TiMnAu6 intermetallic (C2/m, #12) by DFT (r2SCAN) -> relative change in magnetic moment per unit volumetric strain, (dM/M)/(dV/V) 0.18, bulk modulus under hydrostatic loading 151 GPa
β-AuSe by r2SCAN+rVV10 -> bulk-to-shear modulus ratio 2.70, compressional wave velocity 2.24 km/s, vt 1.12 km/s, average acoustic velocity 1.25 km/s, Debye temperature 130 K, glass limit of κ_lat 0.30 W/m-K
Sr3EuN2I2 (P3m1, #156) by r2SCAN+rVV10 -> average atomic basin volume of strontium from Bader analysis 19.4 Å³, average atomic basin volume of europium from Bader analysis 20.9 Å³, average atomic basin volume of nitrogen from Bader analysis 22.5 Å³, average atomic basin volume of iodine from Bader analysis 42.2 Å³
magnesium indium aluminum telluride (MgInAlTe4) (I-4, #82), missing Al atom, in the growth that favours it most by r2SCAN+rVV10 with HSE06 band edges -> formation energy at the VBM for charge state -3 6.10 eV
amorphous Ge0.11Si0.11As0.3Te0.48 by r2SCAN+rVV10 (remark: a learned potential made the glass; this method failed its lab check; its conductivities tend to be low) -> Allen–Feldman κ at 100 K 0.119 W/m-K, Allen–Feldman κ at 150 K 0.124 W/m-K, Allen–Feldman κ at 200 K 0.126 W/m-K, Allen–Feldman κ at 250 K 0.127 W/m-K, Allen–Feldman κ at 400 K 0.129 W/m-K, Allen–Feldman κ at 500 K 0.129 W/m-K
PdNi4Cu4 intermetallic (I4/mmm, #139), (001) surface plane, 7.1 Å film by optPBE-vdW (remark: doubtful) -> spin polarization ratio near the Fermi energy -57.37 %
barium molybdenum oxide (Ba2Mo3O10) (C2/m, #12) by r2SCAN+U -> calculated smallest direct gap 1.19 eV
strontium indium gallium sulfide (Sr2InGaS5) (Cmc21, #36) by DFT (r2SCAN) -> elastic stiffness constant C11 120 GPa, elastic stiffness constant C12 39.5 GPa, elastic stiffness constant C13 27.3 GPa, elastic stiffness constant C22 51.1 GPa, elastic stiffness constant C23 46.9 GPa, elastic stiffness constant C33 70.2 GPa
Pd5Al6 intermetallic (C2/m, #12), (010) surface plane, 12.6 Å film by hybrid DFT (HSE06) -> electron work function 4.67 eV
ruthenium germanide (Ru2Ge) (Fm-3m, #225) by DFT-PBEsol (remark: without LO-TO splitting) -> highest optical phonon frequency at Γ 281 cm^-1
In2Se2S (I41md, #109) by r2SCAN+rVV10 -> calculated E_gap 1.82 eV
TlBH4 (Imm2) by r2SCAN shifted to the HSE06 gap + SOC -> long-wavelength limit of the optical refractive index n∞ 1.94, ε∞ 3.77, refractive index at 589 nm 2.01, Δn(λ → ∞) 0.042, birefringence Δn at 589 nm 0.049, Abbe no. 20
CaSO4 (I41/amd, #141) by DFT-PBEsol -> E_f -2.32 eV atom⁻¹ [experiment: CaSO4 (Cmcm): formation enthalpy -1434 kJ/mol (high-temperature oxide melt solution calorimetry)]
lanthanum copper chloride (LaCuCl4) (I41/amd, #141) by r2SCAN+rVV10 -> m*_DOS (electrons) 36 m₀, NC (300 K) 5.5e+21 cm⁻³, ΔE to next CB 0.00 eV, effective hole mass 5.1 m₀, density-of-states mass md* for holes 13 m₀, 300 K effective density of valence-band states NV 1.2e+21 cm⁻³
Ti5SiCN3 (Imm2, #44) by WC (remark: doubtful: it includes the strain energy of another functional's geometry) -> E_mix (ref. Ti5C2N3 and Ti5Si2N3, both Immm) 177.0 meV/atom
AlB2-type CrB2 (P6/mmm), +3% biaxial strain in the (0001) plane by DFT-PBEsol (remark: doubtful) -> perpendicular strain ε⊥ along the (0001) normal -4.086 %
sodium silver arsenide (Na2AgAs) (Cmcm, #63), conduction-band electrons by r2SCAN + SOC (remark: The undoped crystal's own electrons and holes change the coefficient by 10 μV/K or more up to 10¹⁸ per cm³ at 900 K, and the second set's often at heavier doping and lower temperature too. Those values hang on the gap, and on giving electrons and holes the same relaxation time. r2SCAN usually makes a gap too narrow. HSE06 gives these bands a gap of 1.22 eV) -> S at carrier concentration 1e+18 cm⁻³ and T = 600 K -547 μV/K, S at carrier concentration 1e+19 cm⁻³ and T = 600 K -351 μV/K, S at carrier concentration 1e+20 cm⁻³ and T = 600 K -174 μV/K, S at carrier concentration 1e+21 cm⁻³ and T = 600 K -64 μV/K
C30H20Co2N6O8 (P-1) by r2SCAN+rVV10 -> in-plane conduction-band effective mass 19 m₀, m*_DOS (electrons) 14 m₀, NC (300 K) 1.3e+21 cm⁻³, energy offset of the next same-spin conduction band 0.01 eV, density-of-states mass md* for holes 20 m₀, 300 K effective density of valence-band states NV 2.2e+21 cm⁻³
Tl3BO3 (P63/m, #176), at 300 K by DFT (r2SCAN) -> cutoff frequency for 50% of the phonon heat transport 28 cm^-1
MnAuZn intermetallic (P-62m, #189) by r2SCAN + SOC -> orbital moment of Mn for c-axis magnetisation -0.007 μ_B, orbital moment of Zn for c-axis magnetisation -0.001 μ_B, m_orb(Zn) for M ∥ a -0.002 μ_B
lanthanum scandium rhodium antimonide (La2ScRh4Sb3) (P-4m2, #115) by DFT (r2SCAN) -> plasma energy 2.48 eV, RMS Fermi velocity 2.77 ×10⁵ m/s, product of electrical resistivity ρ and carrier mean free path λ 25.8 ×10⁻¹⁶ Ω m², min. plasma freq. 2.18 eV, largest principal plasma frequency 2.62 eV, resistivity–mean free path product along the best axis 21.0 ×10⁻¹⁶ Ω m²
cesium rubidium nickel bromide (CsRbNiBr5) (Imm2, #44) by DFT (r2SCAN) -> volume 36.2 Å3/atom
Sc5MgIn3 (P63/mcm) by DFT (r2SCAN) -> average Bader charge of Sc 1.27 e, average Bader charge of In -2.46 e
LaNiIO6 (P312, #149), at 600 K by DFT (r2SCAN) -> cutoff frequency for 50% of the phonon heat transport 67 cm^-1, cutoff frequency for 90% of the phonon heat transport 208 cm^-1